Crystal, Symmetry, System, Method, Remark, Result, measured
GeHgSe2, R3m, -, LDA, -, density of states within about 0.2 eV of the Fermi energy 0.255 states/eV per atom; mean carrier speed at the Fermi energy 2.773 10⁵ m/s; isotropic shear modulus μ (Hill approximation) 16.50 GPa; Young's modulus (Voigt–Reuss–Hill average) 42.07 GPa; elastic stiffness constant C11 45.58 GPa; elastic stiffness constant C12 25.50 GPa, -
1T-SnSe2, P-3m1, +1.5% shear strain between [11-20] and [1-100], HSE06+D3, -, lowest zone-center optical phonon frequency (negative if imaginary) 117.1 1/cm, -
In2Sc6O, Fm-3m, dilute Al dopant, r²SCAN, it replaces In, solution energy referenced to the solute chemical potential at saturation 0.13 eV; solute relaxation volume -4.0 Å³ per solute atom, -
Sr19In9N9, C2/m, -, r2SCAN+rVV10, -, ΔH_f -0.69 eV/atom, -
AsN, C2/m, -, HSE06, -, calculated band gap 2.23 eV, -
FeCsI2Br, C2/m, "spiral order, spins rotating in 120° steps", PBEsol, -, average nearest-neighbor distance ⟨d_NN⟩ 2.743 Å, -
Co2PtPd, P4/mmm, spins ferromagnetic, PBEsol, -, density of states within about 0.4 eV of the Fermi energy 1.210 states/eV per atom; spin polarization ratio near the Fermi energy -64.12 %; largest on-site spin moment 1.883 μ_B, -
Al3Ca7N2, Cmmm, -, r²SCAN, -, average interband contribution to Im(ε) in the 800–2500 nm range 6.3, -
Ruddlesden–Popper Ti3Sr4O10, -, -, HSE06, -, calculated band gap 3.36 eV, "Ti3Sr4O10 (I4/mmm): band gap = 3.39 eV (film, 49.3 nm, in the basal plane, ellipsometry and reflectivity)"
Mg3Au12In, P4/mmm, "neutral Au-on-Mg antisite (site 1 of 2), 32-atom cell, from the pure elements", PBEsol, -, E_f 1.58 eV, -
CdYbBaSbP, Cmc21, -, r2SCAN+rVV10, -, spectral reflectance R(λ) at 450 nm 39 %; spectral reflectance R(λ) at 550 nm 37 %; spectral reflectance R(λ) at 633 nm 34 %; spectral reflectance R(λ) at 650 nm 34 %, -
PuPaN2Se, I4mm, -, r²SCAN, -, ΔH_f -1.93 eV/atom, -
orthorhombic antiperovskite Ca3AsN, -, "La_Ca defect, 4c site (0.01, 0.25, 0.04), most favorable growth conditions for this defect", r2SCAN with HSE06 band edges, further charges may be stable, "defect formation energy ΔH_D,q (q = +1, E_F = E_V) -1.15 eV; defect formation energy ΔH_D,q (q = -1, E_F = E_V) 2.54 eV", -
GaCrV, I4mm, -, r2SCAN + SOC, -, V orbital magnetic moment (spin quantization axis along c) -0.020 μ_B; orbital magnetic moment of vanadium with spins along the a axis -0.019 μ_B, -
Cd2HfSnO6, R3, -3% biaxial strain in the (0001) plane, PBEsol, -, static dielectric constant ε_0 17.7, -
Mg2Te3O8, C2/c, -, r2SCAN + SOC, -, valence-band spin splitting 0.00 meV; k-linear spin-splitting coefficient of the valence band 0.00 eV Å; conduction-electron spin splitting 0.00 meV; spin-splitting coefficient α_CB 0.00 eV Å, -
ZrIn8Si7O28, Cm, -, B3LYP, -, calculated band gap 4.64 eV, -
SnGe5Si2, Cmm2, (001)-plane biaxial strain: +1.5%, PBEsol, without LO-TO splitting, top zone-centre optical mode 366 1/cm, -
Sn2Ba5Te2, Cmce, -, r2SCAN+rVV10, -, number of electrons in occupied 5p states per Ba atom 6.0; DOS-weighted average of E − E_VBM over occupied Ba 5p states -14.26 eV; number of electrons in occupied 5s states per Sn atom 1.7; DOS-weighted average of E − E_VBM over occupied Sn 5s states -6.56 eV; number of electrons in occupied 5p states per Sn atom 4.1; DOS-weighted average of E − E_VBM over occupied Sn 5p states -1.14 eV, -
Sn4In2Ir4Ca, I-42m, -, r²SCAN, -, ΔH_f -0.47 eV/atom, -
HgNO3I, Pnma, electron transport, HSE06 + SOC, -, "S (600 K, doping 1e+18 cm⁻³) -673 uV/K; S (600 K, doping 1e+19 cm⁻³) -475 uV/K; S (600 K, doping 1e+20 cm⁻³) -279 uV/K; S (600 K, doping 1e+21 cm⁻³) -95 uV/K", -
Re2O13S2, Pba2, -, r2SCAN+rVV10, -, average QTAIM charge of Re 3.04 e; average QTAIM charge of S 4.06 e; average QTAIM charge of O -1.09 e, -
orthorhombic KCN (001), Pmmn, film 10.5 angstroms in thickness, N12-SX, -, calculated band gap 6.34 eV, -
SnPo, R3m, 119Sn Mössbauer spectrum, r2SCAN+rVV10, -, tin isomer shift referenced to SnO2 or CaSnO3 3.31 mm/s, -